DFT results

Formula, Symmetry, Case, Theory, Remark, Result, observed
trigonal Cu2FeScO4, P-3m1, -, r2SCAN+U, -, hole mass (in the ab plane) 2.7 m_e; hole mass (along c) 32 m_e, -
orthorhombic Pd2Bi, Cmc21, -, PET-MAD-S 1.6 (machine-learned potential), -, volume 19.2 Å³ per atom, -
CsHSeO4, P21/c, -, r2SCAN meta-GGA, -, isochoric specific heat at 298 K 0.429 J/(g K), -
orthorhombic YCoSi, Pnma, -, r2SCAN meta-GGA, -, field gradient Vzz (Si) 1.33 ×10²¹ V/m²; field gradient's asymmetry (Si) 0.71, -
stage-1 CsC8, -, -, r2SCAN+rVV10, -, density 3.03 g/cm³; energy above competing phases -15 meV/atom; cohesive energy 7.02 eV/atom; states at Fermi level 0.18 per eV per atom, -
monoclinic CaMgSi2O6, C2/c, "F(O) center, site 8f at 0.13 0.1 0.69", HSE06 hybrid DFT, -, transition level above valence band (+1/-1) 5.10 eV; transition level below conduction band (+1/-1) 1.40 eV, -
monoclinic K2Ga2Se3, C2/m, -, HSE06 hybrid DFT, -, theoretical least direct gap 2.12 eV; theoretical band gap with spin-orbit coupling 2.10 eV, -
Mn2Al, I4/mmm, (102) surface, r2SCAN meta-GGA, -, work function 4.26 eV, -
CaYCuTe2Se, Cmcm, -, r2SCAN + spin-orbit coupling, "The undoped crystal's own electrons and holes change the coefficient by 10 μV/K or more up to 10¹⁹ per cm³ at 900 K, and the second set's often at heavier doping and lower temperature too. Those values hang on the gap, and on giving electrons and holes the same relaxation time. r2SCAN usually makes a gap too narrow. HSE06 gives these bands a gap of 1.01 eV", undoped carriers of each sign (600 K) 4.5e+16 per cm³; undoped carriers of each sign (900 K) 8.6e+17 per cm³, -
tetragonal CaCo4Sn2Ge4, I-42m, -, r2SCAN meta-GGA, -, colour CIELAB (L*) 78; colour CIELAB (a*) -1; colour CIELAB (b*) 3; colour CIELAB (C*) 3, -
D022 VPt3, I4/mmm, -, r2SCAN meta-GGA, -, volume 14.8 Å³ per atom, volume 14.58 Å³/atom (diffraction)
cubic Ga7AlP8, F-43m, -, r2SCAN meta-GGA, -, static dielectric constant 11.2, -
rhombohedral ScKS2, R-3m, -, r2SCAN meta-GGA, -, volume 23.1 Å³ per atom, "volume 22.76 Å³/atom (292 K, diffraction)"
tetragonal Rb2TcI4Br2, I4/mmm, -, r2SCAN+rVV10, -, nearest neighbours (Tc–Br) 2.51 Å; nearest neighbours (Tc–I) 2.74 Å; nearest neighbours (Rb–I) 3.86 Å, -
orthorhombic Ca4NiO5, Pmn21, -, r2SCAN+U, -, theoretical least direct gap 2.33 eV, -
Ba2Mg3Ga, R-3m, -, r2SCAN meta-GGA, -, resistivity times mean free path along worst axis 21.2 ×10⁻¹⁶ Ω m², -
tetragonal HfTi3P2, I4mm, -, r2SCAN meta-GGA, -, theoretical band gap 0.00 eV, -
tetragonal LaCo2BP, I4mm, "Y(La) center, 1 in 5", DFT (PBEsol), -, substitution energy -0.04 eV, -
triclinic Sr2MnGaS5, P1, -, r2SCAN meta-GGA, -, electron mass (at 5° from b) 0.97 m_e; electron mass (at 9° from c) 6.3 m_e, -
CsAgHfF6, P312, +4.5% shear strain between [1-100] and [11-20], DFT (PBEsol), -, lowest optical phonon at the zone centre (negative if imaginary) 28.78 cm⁻¹, -
orthorhombic Ca2GaAlO5, Ima2, -, r2SCAN meta-GGA, -, field gradient Vzz (Ca) 2.06 ×10²¹ V/m²; field gradient's asymmetry (Ca) 0.48; quadrupole coupling size (Ca) 2.03 MHz; highest NQR line (Ca) 0.424 MHz; field gradient Vzz (Ga) -8.75 ×10²¹ V/m²; field gradient's asymmetry (Ga) 0.22, -
triclinic C28H22N4O2, P-1, -, r2SCAN+rVV10 shifted to the HSE06 gap, -, onset of direct absorption at 1 per μm 3.50 eV; theoretical onset above band gap 0.02 eV; onset of direct absorption at 10 per μm 3.50 eV; direct absorption at 589 nm 0.00 per μm; efficiency of an ideal solar cell 0.5 μm thick by direct absorption 1.1 %, -
LiH2PO2, C2/m, holes, r2SCAN + spin-orbit coupling, "The holes are so heavy that they may hop rather than move in bands, which the calculation assumes", highest power factor over relaxation time (300 K) 10 ×10¹⁰ W/(m K² s); highest power factor over relaxation time (600 K) 14 ×10¹⁰ W/(m K² s); highest power factor over relaxation time (900 K) 15 ×10¹⁰ W/(m K² s), -
tetragonal Cr4MnAl, P4/mmm, -, r2SCAN meta-GGA, -, "electrons per atom (filled shells, Cr 3d) 5.1; band centre from the Fermi level (filled shells, Cr 3d) -2.67 eV; electrons per atom (filled shells, Mn 3d) 5.5; band centre from the Fermi level (filled shells, Mn 3d) -3.59 eV; electrons per atom (filled shells, Al 3p) 2.4; band centre from the Fermi level (filled shells, Al 3p) -3.73 eV", -
tetragonal Cu2MnInS4, I-42m, at 300 K, r2SCAN meta-GGA, -, cubic forces at classical thermal displacements percent of harmonic 23; four phonon percent of heat carrying phonons scattering 21; tunnelling percent of conductivity 1, -
chalcopyrite MgSiP2, -, "Na(Mg) center, 1 in 16", HSE06 hybrid DFT, "doubtful: the k-mesh, or the interpolation on it, may be too coarse", theoretical widest gap near the Fermi level 1.637 eV, "undoped MgSiP2 (chalcopyrite, I-42d): band gap 2.34 eV (UV-vis-NIR transmittance)"
tetragonal Zr2TiO6, P42/mnm, mobile electrons, HSE06 + spin-orbit coupling, -, Seebeck coefficient at 900 K (doping 1e+18 per cm³) -846 μV/K; Seebeck coefficient at 900 K (doping 1e+19 per cm³) -648 μV/K; Seebeck coefficient at 900 K (doping 1e+20 per cm³) -449 μV/K; Seebeck coefficient at 900 K (doping 1e+21 per cm³) -250 μV/K, -
tetragonal HgCdS2, I-42d, -, r2SCAN+rVV10, -, energy above hull 26 meV/atom; cohesive energy 2.54 eV/atom; density 6.19 g/cm³; formation energy with spin-orbit coupling -0.493 eV/atom, -
Al(TeO3)F, P21/c, -, r2SCAN meta-GGA, -, rms displacement along one axis at 298 K (Al) 0.068 Å; rms displacement along one axis at 298 K (Te) 0.065 Å; rms displacement along one axis at 298 K (O) 0.085 Å; rms displacement along one axis at 298 K (F) 0.081 Å, -
tetragonal Sr2NiPd3Sb4, P-4m2, -, r2SCAN meta-GGA, -, plasma frequency 3.78 eV; rms Fermi velocity 5.02 ×10⁵ m/s; resistivity times mean free path 19.0 ×10⁻¹⁶ Ω m²; lowest plasma frequency 2.12 eV; highest plasma frequency 4.38 eV; resistivity times mean free path along best axis 14.6 ×10⁻¹⁶ Ω m², -
AlB2-type NbB2, P6/mmm, (10-11) surface, the study of adsorption in HSE06+D4 (starting from r2SCAN's structures), -, adsorption energy of H by HSE06+D4 -0.36 eV, -
hexagonal K5Pu3O12, P-62m, -, r2SCAN meta-GGA, -, nearest neighbours (Pu–O) 1.86 Å; nearest neighbours (K–O) 2.71 Å, -